Simulation summary

## B2 AlPd, +3.38% [110]/[001] shear strain
MEAM (force field) results
total energy per atom referenced to zero strain: 3.124 meV atom⁻¹
τ: 2.244 GPa

## C4H16Cl6N2Sn (Pnnm)
r2SCAN+rVV10 results
hole effective mass along the c axis: 0.93 m_e
hole effective mass along the a axis: 47 m_e

## Ti₅Si (R32), (10-11) surface plane, a half layer of Ti termination above Ti and Ti and, on the other side, a half layer of Ti termination above Ti and Si
r2SCAN results
average surface energy: 2.27 J m-2
directionally averaged mean tensile surface stress f: 2.3 N/m

## alpha-quartz silicon dioxide, Mg–C complex (Mg_Si–C_Si)
HSE06 results
remark: C_Si–Mg_Si can rearrange into a lower defect
acceptor level (0/-) above E_v: 2.50 eV
acceptor level (0/-) below E_c: 5.28 eV
double acceptor level (-/2-) above E_v: 3.30 eV
double acceptor level (-/2-) below E_c: 4.48 eV

## Ti2TaPd9 (P4/mmm)
r2SCAN results
Ta quadrupolar coupling constant C_Q (absolute value): 40.1 MHz
max. NQR freq. (Ta): 8.60 MHz

## BiTlRb₂Br₆ (P2₁/c)
r2SCAN+rVV10 results
E_f: -1.34 eV atom⁻¹

## SnCdCuAgSe₄ (I-4), vacancy on the Cd sublattice
r2SCAN+rVV10 with HSE06 band edges results
remark: further charges may be stable
number of unpaired spins in charge state 0: 0.00
number of unpaired spins in charge state -1: 1
number of unpaired spins in charge state -2: 0.00

## Ir₃YbB₂ (P6/mmm)
r2SCAN results
closest Ir–B contact distance: 2.18 Å
nearest-neighbour Yb–Yb distance: 2.93 Å

## CuC₁₀N₂H₆Br₆ (P-1)
r2SCAN+rVV10 results
energy above the hull (EAH): 269 meV atom⁻¹
crystal binding energy relative to isolated atoms: 4.55 eV atom⁻¹
mass density: 2.96 g/cm^3

## amorphous Hf52Al36Si12 oxide
r2SCAN+rVV10 results
remark: a learned potential made the glass
ρ: 6.655 g/cm^3
elastic modulus (E): 137.236 GPa
average cation coordination: 5.435
mean bond distance: 1.977 Å
formation energy per atom: -3.441 eV atom⁻¹

## Ru3Zn2Si (Cmmm)
optB88-vdW results
remark: doubtful: it includes the strain energy of another functional's geometry
E_f: -0.13 eV atom⁻¹

## Bi2MgTiO6 (R3)
HSE06 results
volume: 12.6 Å³/atom

## Cu₂RbCsSSe (Amm2)
HSEsol results
theoretical energy gap: 2.58 eV

## AuRh₂Hf (P4/mmm)
r2SCAN results
Hf local moment: -0.04 μ_B
Rh local moment: 0.23 μ_B
Au local moment: 0.06 μ_B

## Ga₄AsSb₃ (I-42m)
HSE06 results
theoretical direct band gap: 0.778 eV
measured: GaAs0.25Sb0.75 (alloy, F-43m): band gap = 0.68 eV (polycrystal, 300 K, optical)

## rock-salt zirconium mononitride, V_Zr-mediated Pt_Zr diffusion
r2SCAN results
3D migration barrier: 3.28 eV
highest TS energy among impurity hops: 3.28 eV

## C₁₄H₁₂Cl₆Si₂ (P-1)
r2SCAN+rVV10 results
energy above the hull (EAH): 112 meV atom⁻¹
crystal binding energy relative to isolated atoms: 4.86 eV atom⁻¹
mass density: 1.69 g/cm^3

## Fe₂Sr₃O₅Br₂ (I4/mmm)
r2SCAN+U+rVV10 and HSE06 results
static k value: 16.3

## Cd₃MgTe₄ (Amm2)
r2SCAN and r2SCAN+rVV10 results
remark: signs depend on the cell's orientation
EO coefficient r51: -4.73 pm/V
EO coefficient r13: -4.69 pm/V
EO coefficient r42: 4.52 pm/V
EO coefficient r23: 4.42 pm/V
EO coefficient r33: -0.01 pm/V

## U₂SbTe (R-3m)
r2SCAN+rVV10 results
volume: 30.7 Å³/atom

## HgMg₃Se₄ (P-43m)
r2SCAN results
remark: doubtful: two programs disagree under PBEsol; without LO-TO splitting
highest phonon wavenumber at q = 0 (without LO–TO splitting): 299 cm⁻¹

## Ag (110) deposited on NdCuS₂ (001)
r2SCAN+rVV10 results
remark: this method failed a lab check: work of separation
work of separation (WoS): 0.988 J m-2

## CsLi2BrCl2 (Cmcm)
r2SCAN+rVV10 results
principal component of the electric field gradient at the cesium site: -4.03 ×10²¹ V/m²
electric field gradient asymmetry η at the cesium nucleus: 0.20
Cs quadrupolar coupling constant C_Q (absolute value): 0.334 MHz
max. NQR freq. (Cs): 0.071 MHz
principal component of the electric field gradient at the lithium site: -0.104 ×10²¹ V/m²
electric field gradient asymmetry η at the lithium nucleus: 0.85

## Ga2GeSe (I-42d), Se on Ga's site
r2SCAN with HSE06 band edges results
PL FWHM (300 K, electron capture, initial charge 0): 0.23 eV

## AuCo₂Ti₂ (P4/mbm)
r2SCAN results
volume-normalized absorption cross section of a small nanosphere in water (400–700 nm): 9.2 μm²/μm³
volume-normalized absorption cross section of a small nanosphere in water (700–1350 nm): 4.3 μm²/μm³

## BaCu3O4 (Cmmm), -2.25% uniaxial strain along [100]
PET-OMat-S (machine-learned potential) results
volume: 15.4 Å³/atom
measured: unstrained BaCu3O4 (Cmmm): volume = 14.97 Å³/atom (diffraction)

## UPbNa₂O₆ (R3)
r2SCAN results
energy above the hull (EAH): 27 meV atom⁻¹
crystal binding energy relative to isolated atoms: 4.98 eV atom⁻¹
mass density: 7.07 g/cm^3
heat of formation with spin-orbit effects included: -2.234 eV atom⁻¹

## Rb4AgPu3O12 (Im-3m)
r2SCAN results
energy above the hull (EAH): 0.0 meV atom⁻¹
crystal binding energy relative to isolated atoms: 4.81 eV atom⁻¹
mass density: 7.08 g/cm^3
heat of formation with spin-orbit effects included: -2.399 eV atom⁻¹

## PbRh₅ (Cmmm)
r2SCAN results
mass density: 13.17 g/cm^3
mean NN distance: 2.695 Å
a: 3.913 Å
lattice parameter b: 11.84 Å
c-axis length: 3.928 Å
average nearest-neighbor distance around Pb (CN = 12): 2.818 Å

## SnAu₆Sr₂Si (Pmmn)
r2SCAN results
resistivity–mean free path product along the worst axis: 28.2 ×10⁻¹⁶ Ω m²

## CuPd₅Ni₄ (P4/mmm)
LDA results
mass density: 11.24 g/cm^3
decomposition energy ΔE_d (compound minus competing phases): 34 meV atom⁻¹
density of states at the Fermi energy: 1.22 per eV per atom

## CuFeCr2O7 (P1)
r2SCAN+U results
Cu local moment: 0.63 μ_B
Fe local moment: 3.88 μ_B